Benchmark for α-cristobalite SiO2 (P43212)

### Young's modulus
| source | value | notes |
|---|---|---|
| PBEsol | 61.47 GPa | calculated |
| PET-OMAD-S (machine-learned potential) | 53.56 GPa | calculated |
| measured | 65 GPa | low cristobalite, 296 K |
| measured | 65.17 GPa | α-cristobalite, 298 K, isotropic aggregate average from single-crystal elastic constants |

### C11
| source | value | notes |
|---|---|---|
| PBEsol | 52.49 GPa | calculated |
| PET-OMAD-S (machine-learned potential) | 48.72 GPa | calculated |
| measured | 59.4 GPa | single crystal, Brillouin scattering |

### Entropy at 300 K
| source | value | notes |
|---|---|---|
| PBEsol | 47.25 J/(K mol SiO2) | calculated |
| measured | 42.7 J/(mol K) | standard entropy, α-cristobalite, 298 K |
| measured | 10.35 cal/(mol K) | standard entropy, α-cristobalite, 298 K, low-temperature heat capacity |
| measured | 43.4 J/(mol K) | standard entropy, α-cristobalite, 298 K |
| measured | 43.4 J/(mol K) | standard entropy, low cristobalite, 298 K |

### Static dielectric constant
| source | value | notes |
|---|---|---|
| LDA | 4.114 | calculated |
| PBE | 3.996 | calculated |
| PBEsol | 4.012 | calculated |
| measured | 3.81 | cristobalite, ceramic, microwave frequency |

### Lattice constant c
| source | value | notes |
|---|---|---|
| LDA | 6.885 Å | calculated |
| PBE | 7.075 Å | calculated |
| PBEsol | 7.035 Å | calculated |
| measured | 6.92 Å | α cristobalite |
| measured | 6.93 Å | α-cristobalite, 298 K |

### C33
| source | value | notes |
|---|---|---|
| PBEsol | 45.3 GPa | calculated |
| PET-OMAD-S (machine-learned potential) | 39.3 GPa | calculated |
| measured | 42.4 GPa | Brillouin scattering |

### Shear modulus
| source | value | notes |
|---|---|---|
| PBEsol | 39.78 GPa | calculated |
| PET-OMAD-S (machine-learned potential) | 37.49 GPa | calculated |
| measured | 39.1 GPa | low cristobalite |

### Poisson's ratio
| source | value | notes |
|---|---|---|
| PBEsol | -0.227 | calculated |
| PET-OMAD-S (machine-learned potential) | -0.286 | calculated |
| measured | -0.16 | α-cristobalite, average over directions |
| measured | -0.164 | single crystal, Brillouin scattering |
| measured | -0.166 | α-cristobalite, 298 K, isotropic aggregate average from single-crystal elastic constants |
| measured | -0.169 | alpha cristobalite |

### Bulk modulus
| source | value | notes |
|---|---|---|
| PET-OMAD-S (machine-learned potential) | 11.36 GPa | calculated |
| PBEsol | 14.09 GPa | calculated |
| measured | 16.4 GPa | single crystal, Brillouin scattering |
| measured | 11.5 GPa | α-cristobalite (cristobalite I) |